Task: estimate the WC result for Mn2YbSb2 [P-3m1].
Answer: theoretical VBM–CBM gap 0.0 eV
As measured, it has a band gap of 0.4 eV (single crystal, thermal activation of resistance).

Q: What does r2SCAN+rVV10 give for C12H16B2CaO6 [P-1]?
A: The enthalpy of formation is -0.7 eV atom⁻¹.

Q: What does r2SCAN give for YRhZn11 [C2/m]?
A: The unscreened Drude plasma energy is 4.49 eV, the smallest principal Drude plasma energy ħω_p is 4.09 eV, the lowest volume plasmon energy Ep is 12.87 eV, the −Re(ε)/Im(ε) at a wavelength of 633 nm is 0.52, the solar absorptivity of the opaque material is 33 % and the visible transmittance T_vis at a film thickness of 10 nm is 25 %.

Task: estimate the r2SCAN result for Cu2AsO4Cl [P2_1/m] (T = 300 K).
Answer: median speed of heat-carrying phonons along the highest-κ direction 2.4 km/s and median relaxation time of heat-carrying phonons along the highest-κ direction 8.5 ps

Q: What does r2SCAN give for InPt7As2 [I4/mmm]?
A: The ε″ (interband, 3 eV) is 13 and the ε″ (interband, 5 eV) is 8.0.

Task: estimate the r2SCAN+rVV10 result for BiAgSe2 [R-3m].
Answer: volume per atom 32 Å³ per atom
Experimentally, BiAgSe2 (P-3m1) has a volume of 24.80 Å³/atom (diffraction).

Task: estimate the r2SCAN result for GaInAuCa [Cmc2_1].
Answer: number of 5d electrons per gold atom in filled states 9.6, occupied Au 5d band center relative to the Fermi level -5.15 eV, number of 5s electrons per indium atom in filled states 1.3, occupied In 5s band center relative to the Fermi level -5.75 eV, number of 5p electrons per indium atom in filled states 2.5 and occupied In 5p band center relative to the Fermi level -2.93 eV

Q: What does r2SCAN give for Sn2Hf6P [P-62m]?
A: The ε″ (interband, 3 eV) is 11 and the ε″ (interband, 5 eV) is 8.7.

Task: estimate the r2SCAN with HSE06 band edges result for interstitial N in wurtzite InN [P63mc] (remark: further charges may be stable).
Answer: (3+/2+) defect level above the top of the valence band 0.11 eV, (3+/2+) defect level below the bottom of the conduction band 0.56 eV, (2+/+) defect level above the top of the valence band 0.55 eV and (2+/+) defect level below the bottom of the conduction band 0.13 eV

Task: estimate the HSE06 + spin-orbit coupling result for conduction electrons in C14H12CdN8S2 [P-1] (remark: The electrons are so heavy that they may hop rather than move in bands, which the calculation assumes).
Answer: Seebeck coefficient at 300 K and a carrier concentration of 1e+18 cm⁻³ -703 μV K⁻¹, Seebeck coefficient at 300 K and a carrier concentration of 1e+19 cm⁻³ -505 μV K⁻¹, Seebeck coefficient at 300 K and a carrier concentration of 1e+20 cm⁻³ -306 μV K⁻¹ and Seebeck coefficient at 300 K and a carrier concentration of 1e+21 cm⁻³ -106 μV K⁻¹

Q: What does r2SCAN+rVV10 give for SnSe2(0001) surface [R-3m] (terminated by Se over Sn)?
A: The outward displacement of the outermost Se atoms relative to the slab centre is 0.00 Å.

Q: What does r2SCAN give for pyrochlore Hg2Sb2O7?
A: The average volume of mercury atoms by Bader partitioning is 17.8 Å3, the average volume of antimony atoms by Bader partitioning is 8.7 Å3 and the average volume of oxygen atoms by Bader partitioning is 12.5 Å3.